DFT results

At the r²SCAN+rVV10 level, triclinic C12H32O22Yb2 [P-1, #2] shows an avg. Bader vol. (Yb) of 11.6 Å3, an avg. Bader vol. (H) of 3.4 Å3, an avg. Bader vol. (C) of 6.7 Å3 and an avg. Bader vol. (O) of 16.2 Å3.
At the DFT-r2SCAN level, the tetragonal MgSc2Si2 (110) surface [P4/mbm, #127] (terminated by 2 Mg, with Sc beneath) shows a workfunction of 3.72 eV.
According to DFT-r2SCAN, hexagonal LaPd5 [P6/mmm, #191] (remark: metallic, and in good metals electrons carry most of the heat) has an electronic heat conductivity λ_e at 300 K by the Wiedemann–Franz–Lorenz law of 15 W m-1 K-1, a B/G of 3.01, a longitudinal elastic wave velocity (v_l) of 4.47 km/s, a speed of sound (transverse waves) of 2.15 km/s, an average speed of sound of 2.41 km/s, a Debye temperature of 272 K and a lower limit of lattice thermal conductivity of 0.70 W m-1 K-1.
At the r²SCAN+rVV10 level, triclinic Au2F8Si [P-1, #2] shows a calculated electronic band gap of 1.70 eV.
At the rVV10 level, a neutral Sn vacancy in Sn2Ge3SiN8 [Imm2] (28-atom cell, from the pure elements) (remark: doubtful: it includes the strain energy of another functional's geometry) shows an E_f of 5.53 eV.
According to PBEsol+DMFT at 600 K with a fixed double counting, rhombohedral Fe15Mn2Sm2 [R-3m, #166] (remark: 4f levels left out; 4f moments left out) has a share of the density of states projected onto magnetic ions at the poorer gap edge in dynamical mean-field theory (0 if there is no gap or a wide band sets it) of 0.00 % and a mean persistent Mn moment (DMFT) of 3.28 μ_B.
At the an estimate of Ce³⁺'s light (r²SCAN+U ΔSCF and a learned potential's force constants) level, tetragonal F4Gd2LiMg2NaO8Si2 [I4_1/acd, #142] shows a Ce(III) luminescence Stokes shift (est.) of 0.35 eV and an estimated bandwidth of each component of the Ce³⁺ emission doublet at 300 K of 251 meV.
According to r²SCAN shifted to the HSE06 gap, orthorhombic Hg3Na2S4 [Pbca, #61] has a calculated offset of the absorption onset above the band gap of 0.06 eV, a photon energy hν at the 10 per micron onset of direct absorption of 3.04 eV, an α_dir(589 nm) of 0.00 per μm and an ideal solar cell efficiency for a 0.5 μm thick absorber with direct absorption only of 16.0 %.